{"compound": "c-boron nitride", "system": "under biaxial strain of +1.5% in the (001) plane", "method": "r2SCAN", "volume [Å³/atom]": 6.0, "measured": "unstrained BN (F-43m): volume = 5.91 Å³/atom (diffraction)"}
{"compound": "YSn2", "space_group": "I41/amd", "method": "PBEsol", "volume [Å³/atom]": 25.3}
{"compound": "NaLi2(CN2)(N3)", "space_group": "#2", "method": "r2SCAN+rVV10", "volume [Å³/atom]": 11.8}
{"compound": "Ta3VC4", "space_group": "#65", "method": "PBE", "volume [Å³/atom]": 10.8}
{"compound": "Hg3GeF6", "space_group": "R-3m", "method": "r2SCAN", "volume [Å³/atom]": 20.1}
{"compound": "Mg2InGa3O8", "space_group": "#166", "method": "PW91", "volume [Å³/atom]": 11.6}
{"compound": "BaAu3Ge", "space_group": "I4mm", "method": "PBE", "volume [Å³/atom]": 24.1}
{"compound": "KLiSe", "space_group": "#129", "system": "under biaxial strain of +1.5% in the (110) plane", "method": "PET-MAD-S 1.6 (machine-learned potential)", "volume [Å³/atom]": 25.0, "measured": "unstrained KLiSe (P4/nmm): volume = 24.62 Å³/atom (diffraction)"}
{"compound": "K2PdBr4 (potassium tetrabromopalladate(II))", "space_group": "#123", "system": "+1% uniaxial deformation along [001]", "method": "SevenNet-l3i5 (machine-learned potential)", "volume [Å³/atom]": 36.4, "measured": "unstrained K2PdBr4 (P4/mmm): volume = 33.79 Å³/atom (diffraction)"}
{"compound": "luzonite-type InGa3P4", "space_group": "#215", "method": "LAK", "volume [Å³/atom]": 22.4}
{"compound": "NaSnP", "space_group": "P3m1", "method": "r2SCAN+rVV10", "volume [Å³/atom]": 25.3}
{"compound": "CaF2-type platinum dialuminide", "method": "r2SCAN", "volume [Å³/atom]": 17.2, "measured": "volume = 17.20 Å³/atom (diffraction)"}
{"compound": "Si7P6S2", "space_group": "Immm", "method": "r2SCAN", "volume [Å³/atom]": 24.3}
{"compound": "In3GaAlSb5", "space_group": "R3m", "method": "MACE-MPA-0+D3(BJ) (machine-learned potential)", "volume [Å³/atom]": 32.3}
{"compound": "RbTaSe3", "space_group": "Cm", "system": "no spin", "method": "r2SCAN+rVV10", "volume [Å³/atom]": 28.0}
{"compound": "Hf4Si3GeS4", "space_group": "I-42m", "method": "PET-OMAD-S (machine-learned potential)", "volume [Å³/atom]": 16.4}
{"compound": "RbN3 (rubidium azide)", "space_group": "#12", "method": "r2SCAN", "volume [Å³/atom]": 18.9}
{"compound": "ZrCo6Ge6", "space_group": "#191", "method": "PBE", "volume [Å³/atom]": 13.3, "measured": "volume = 13.32 Å³/atom (diffraction)"}
{"compound": "Na2GeSe3", "space_group": "P21/c", "method": "r2SCAN+rVV10", "volume [Å³/atom]": 25.9}
{"compound": "CuAg2Sn", "space_group": "#225", "method": "LAK", "volume [Å³/atom]": 19.1}
{"compound": "BaCrAs2", "space_group": "#44", "method": "PBE", "volume [Å³/atom]": 24.6}
{"compound": "HgBeSiS4", "space_group": "#82", "method": "r2SCAN+rVV10", "volume [Å³/atom]": 20.0}
{"compound": "Mo4Sb", "space_group": "#129", "method": "r2SCAN", "volume [Å³/atom]": 17.9}
{"compound": "AuGaTe2", "space_group": "#129", "system": "under biaxial strain of +1.5% in the (001) plane", "method": "PBE", "volume [Å³/atom]": 25.4}